* FeHC5O4 (space group C2/m): DFT-r2SCAN bulk elastic modulus 65 GPa
* ordered Mg₀.₅Hg₀.₅Se (space group Pmn2₁): HSE06 with spin–orbit coupling thermopower S (undoped, T = 900 K) -451 μV K⁻¹
* ZrVNbN3 (space group P3m1): DFT-PBEsol volume 10.2 Å³ per atom
* GdMoO₄F (space group P2₁/c), at 300 K: DFT-r2SCAN median mean free path (MFP) of heat-conducting phonons 23 nm, median speed of heat-carrying phonons 2.4 km s⁻¹, τ_median of heat-conducting phonons 7.7 ps
* InGaVF₆ (space group P312): r2SCAN+U Vzz(F) 7.65 ×10²¹ V/m², η of the EFG at F 0.83
* Fm-3m Pt(100) on Fd-3m Co3O4(100): r2SCAN+rVV10 (remark: this method failed a lab check: work of separation) work of interfacial separation 2.57 J m-2
* Pb₂HfNbSe₆ (space group P4/mmm): DFT-PBEsol formation energy from the elements -0.49 eV/atom
* Bi₂AlSe₂BrCl₄(010) surface (space group P-1), top layer Cl, then a half layer of Br and Bi, from the bulk band edges: DFT-HSE06 conduction band minimum below the vacuum level 5.08 eV
* Sr₃PdAl₃Si₂ (space group P-62m): DFT-r2SCAN plasma frequency 2.89 eV, Fermi-surface rms average of vF 4.34 ×10⁵ m/s, product of resistivity and mean free path 29.0 ×10⁻¹⁶ Ω m², min. plasma freq. 1.85 eV, largest principal plasma frequency 3.29 eV, ρλ product along the best axis 22.8 ×10⁻¹⁶ Ω m²
* RbPbHgBr5 (space group C2/c): r2SCAN+rVV10 energy above the convex hull 61 meV atom⁻¹, atomisation energy per atom 2.57 eV/atom, volumetric mass density 4.96 g/cm3, ΔEf with SOC -1.028 eV/atom
* Na₂CdPb (space group F-43m): DFT-r2SCAN plasma frequency 2.52 eV, Fermi-surface rms average of vF 7.96 ×10⁵ m/s, product of resistivity and mean free path 64.8 ×10⁻¹⁶ Ω m²
* orthorhombic ZnSiN2 (space group Pna21): vdW-DF2 formation energy from the elements -0.72 eV/atom
* FrNpBr₆ (space group R-3m): r2SCAN+U dNN(Np–Br) 2.69 Å, dNN(Fr–Br) 3.95 Å
* Li₂Pr₂Ge₃ (space group Cmcm), neutral praseodymium vacancy defect, site 4c at 0 0.34 0.25, Pr-rich: DFT-r2SCAN E_form 3.31 eV
* AgPdIrO₄ (space group Imma): DFT-r2SCAN DOS at the Fermi level 0.39 per eV per atom
* K₂PbZn₂S₄ (space group C2/m): r2SCAN+rVV10 shifted to the HSE06 gap calculated absorption onset relative to the band gap 0.87 eV, direct absorption onset at α = 10 μm⁻¹ 3.84 eV, linear absorption coefficient (direct transitions, 589 nm) 0.00 per μm, theoretical maximum power conversion efficiency of a 0.5 μm thick solar cell from direct absorption 3.3 %
* W₅N₆(11-21) surface (space group P6₃/mcm): r2SCAN+rVV10 E_surf 3.15 J m-2
* Ti4InC2 (space group R-3m): DFT-r2SCAN L* value 74, redness (a*) 2, CIE b* 1, CIE 1976 a,b chroma 3
* ordered Y₂Mg₀.₅Zn₀.₅Al (space group R-3m): DFT-r2SCAN mean Y Bader volume 18.7 Å³, mean Mg Bader volume 12.8 Å³, mean Zn Bader volume 27.2 Å³, mean Al Bader volume 38.7 Å³
* Ba₂Fe₂O₅ (dibarium ferrite) (space group Imma): r2SCAN+U Vzz(Ba) 10.1 ×10²¹ V/m², η of the EFG at Ba 0.37, magnitude of the Ba quadrupole coupling constant 57.6 MHz, maximum barium nuclear quadrupole resonance (NQR) frequency 29.5 MHz
* Zn3Al2S6 (space group R3): the study of doping limits (r2SCAN+rVV10, against HSE06's band edges) n-type dopability limit below the conduction-band minimum (CBM) 1.21 eV, lowest Fermi level attainable by p-type doping, referenced to the VBM 0.92 eV
* Cu₂MnI₄ (space group I-42m): HSEsol formation energy from the elements -0.58 eV/atom
* orthorhombic Gd₂TiO₅: DFT-r2SCAN valence band edge splitting ΔEv between spin channels 0.11 eV, opposite-spin CBM relative to the overall CBM 0.00 eV
* Ni₂Zn₂Al (space group Imma): DFT-r2SCAN formation energy from the elements -0.34 eV/atom
* amorphous Si78B22 oxynitride with 36% N: r2SCAN+rVV10 (remark: a learned potential made the glass) harmonic specific heat at 100 K 0.227 J/(g K), harmonic specific heat at 150 K 0.382 J/(g K), harmonic specific heat at 200 K 0.519 J/(g K), harmonic specific heat at 250 K 0.638 J/(g K), harmonic specific heat at 300 K 0.741 J/(g K), harmonic specific heat at 400 K 0.899 J/(g K)
* CuMn2O5 (space group C2/c): r2SCAN+U net magnetization 0.62 μB per atom
* tetragonal ZrOS (space group P4/nmm): DFT-r2SCAN volume 13.8 Å³ per atom; vs experimental value: ZrOS (P213): volume 15.40 Å³/atom (diffraction)
* MnPO4 (space group C2/c): r2SCAN+U mean net atomic charge of Mn from Bader analysis 1.94 e, mean net atomic charge of P from Bader analysis 3.89 e, mean net atomic charge of O from Bader analysis -1.46 e
* Ba₂EuCaMg₂ (space group I4/mmm): DFT-PBEsol (remark: not the ground state) density of states within about 0.4 eV of the Fermi energy 1.899 states/eV per atom, spin polarization ratio near the Fermi energy 43.83 %, Voigt–Reuss–Hill shear modulus 8.80 GPa, modulus of elasticity (Hill average) 22.21 GPa, highest Γ-point phonon frequency of the simulation cell 164.6 cm⁻¹, largest on-site spin moment 7.035 Bohr magnetons
* Sr₆N₂Te₃ (space group R-3c), at 600 K: r2SCAN+rVV10 median mean free path (MFP) of heat-conducting phonons 11 nm, median speed of heat-carrying phonons 2.2 km s⁻¹, τ_median of heat-conducting phonons 4.4 ps
* Ca₃Ir₂Ga₄ (space group C2/m): DFT-r2SCAN unscreened intraband plasma energy 3.31 eV, minimum unscreened ħω_p over polarizations 1.93 eV, energy of the lowest plasmon mode 13.93 eV, LSPR quality factor −ε′/ε″ (λ = 633 nm) 0.08, solar absorptance αs (opaque) 45 %, light transmittance τv of a 10 nm layer 35 %
* zinc-blende CdS (space group F-43m), interstitial W: DFT-HSE06 (remark: further charges may be stable) emission bandwidth at 300 K for electron capture by a center of charge +4 0.35 eV